Compound	Symmetry	Case	Theory	Remark	Result
rhombohedral SrZrN2(10-14) on a rhombohedral CaCN2(11-20) substrate	-	-	r²SCAN+rVV10	-	W_sep 0.696 J/m^2; shortest nearest-neighbour distance across the interface 2.46 angstrom; interface dipole Δ -0.402 eV
La3Cu11	Immm	-	r2SCAN meta-GGA	-	Cu–Cu nearest-neighbor distance 2.43 angstrom; first-neighbor distance r(La–Cu) 2.89 angstrom
In2O6ScY	R3	-	r2SCAN meta-GGA	without LO-TO splitting	ω_max(Γ) 611 cm^-1
Ca3Cd2Ga	P-3m1	-	r2SCAN meta-GGA	-	density of electronic states at εF 0.51 per eV per atom
CrH8Mg2Pu	P-3m1	-	HSE06 hybrid DFT	-	calculated band gap in one spin channel 2.86 eV
In(NO3)3	Cc	-	r2SCAN meta-GGA	-	αe 15.5; hole–LO-phonon Fröhlich coupling αh 16.1; average energy of the polar longitudinal-optic modes 39 meV
Ba5Ga2Sn5	C2/m	-	r2SCAN meta-GGA	-	5p-projected electron count per Ba site in the occupied bands 6.0; centroid of the occupied Ba 5p PDOS (EF = 0) -13.95 eV; 4s-projected electron count per Ga site in the occupied bands 1.2; centroid of the occupied Ga 4s PDOS (EF = 0) -6.52 eV; 4p-projected electron count per Ga site in the occupied bands 2.5; centroid of the occupied Ga 4p PDOS (EF = 0) -2.72 eV
Cl12Mn5Zn	C2/m	-	r²SCAN+U+rVV10 shifted to the HSE06 gap	-	lowest photon energy with direct absorption coefficient α_dir ≥ 1 μm⁻¹ 5.49 eV; calculated absorption onset relative to the band gap 0.90 eV; lowest photon energy with direct absorption coefficient α_dir ≥ 10 μm⁻¹ 6.39 eV; α_dir(589 nm) 0.00 per μm; maximum theoretical PV efficiency for a 0.5-micrometer-thick absorber (direct absorption only) 0.0 %
Ga3RhSc	Pm-3m	-	r2SCAN meta-GGA	-	formation enthalpy -0.7 eV atom⁻¹
GeO6Se2	Pa-3	arsenic at the germanium position	r²SCAN with HSE06 band edges	-	emission FWHM at room temperature for hole capture in charge state -1 0.69 eV
Cr2Se9	C2/c	-	r²SCAN+rVV10	-	formation energy relative to the convex hull 158 meV per atom; energy of cohesion 3.11 eV atom⁻¹; theoretical density 4.91 g cm⁻³
BaYb2CuO5	Pnma	-	r²SCAN+U	One compound that might be among its lowest competing phases, Ba4YbCu3O9 (from the Materials Project, space group Pm-3n, with 34 atoms in its primitive cell), went uncalculated, so the energy above the hull may be too low	formation energy relative to the convex hull 0.0 meV per atom
BiSe2Tl	R-3m	temperature: 600, bands: hse06, carriers: electrons, doping: 19	r²SCAN's bands fitted to HSE06's (with spin-orbit coupling)	-	bandgap of the input band structure (HSE06 with SOC) 0.17 eV
AlV6W5	Immm	-	r2SCAN meta-GGA	-	calculated band-gap energy 0.0 eV
Ba2Sn4Y3	P21/c	-	r2SCAN meta-GGA	-	5p-projected electron count per Ba site in the occupied bands 6.0; centroid of the occupied Ba 5p PDOS (EF = 0) -13.85 eV; 4d-projected electron count per Y site in the occupied bands 1.9; centroid of the occupied Y 4d PDOS (EF = 0) -1.95 eV; 5s-projected electron count per Sn site in the occupied bands 1.5; centroid of the occupied Sn 5s PDOS (EF = 0) -7.25 eV
a-Si0.72Ca0.28O1.316N0.269	-	-	r²SCAN+rVV10	a learned potential made the glass; this method failed its lab check; its conductivities tend to be low	κAF(600 K) 1.07 W/m-K
(10-1)-oriented ClCrO3Rb surface	P21/c	Cl-terminated, with a half layer of O, Cr (out of CrO), Rb (out of RbO), O (out of RbO), O (out of CrO), Cl, a half layer of O and CrO beneath, from the bulk band edges	r2SCAN meta-GGA	-	surface electron affinity χ 5.0 eV
WSi2(110)/GeSe monolayer contact	-	-	r²SCAN+rVV10	-	work of separation without relaxation 1.541 J/m^2; vertical separation dz at the interface 2.671 angstrom; WF of the contact 4.289 eV; VL shift on addition of the two-dimensional layer -0.128 eV
CuZn(110) on TiN(110) (rock salt structure)	-	-	r²SCAN+rVV10	-	W_sep 2.84 J/m^2; effective work of adhesion min(W_sep, 2γ_metal) 2.84 J/m^2; Young contact angle θY 41 deg; film–substrate separation 2.14 angstrom
PbPo3Sn2	I4/mmm	-	r²SCAN+rVV10	-	theoretical density 8.56 g cm⁻³; ΔE vs. competing phases 6 meV per atom; energy of cohesion 3.10 eV atom⁻¹; D(EF) 0.01 per eV per atom
Au(111)/ZrNCl monolayer contact	-	-	r²SCAN+rVV10	-	work of separation without relaxation 0.361 J/m^2; vertical separation dz at the interface 3.25 angstrom; WF of the contact 5.33 eV; VL shift on addition of the two-dimensional layer -0.493 eV
RbMoCl6	Cm	-	r²SCAN+U+rVV10	-	net spin moment 0.0 μB per atom
erniggliite (As2S6SnTl2)	-	p-type carriers	r²SCAN with spin–orbit coupling	The undoped crystal's own electrons and holes change the coefficient by 10 μV/K or more up to 10¹⁸ per cm³ at 900 K, and the second set's often at heavier doping and lower temperature too. Those values hang on the gap, and on giving electrons and holes the same relaxation time. r2SCAN usually makes a gap too narrow. HSE06 gives these bands a gap of 1.64 eV	thermoelectric power at 900 K and a carrier density of 1e+18 cm⁻³ 762 uV/K; thermoelectric power at 900 K and a carrier density of 1e+19 cm⁻³ 598 uV/K; thermoelectric power at 900 K and a carrier density of 1e+20 cm⁻³ 400 uV/K; thermoelectric power at 900 K and a carrier density of 1e+21 cm⁻³ 204 uV/K
Ag2GaIn	R-3m	-	r2SCAN meta-GGA	-	worst-axis resistivity scaling figure of merit ρ0 × λ 11.5 ×10⁻¹⁶ Ω m²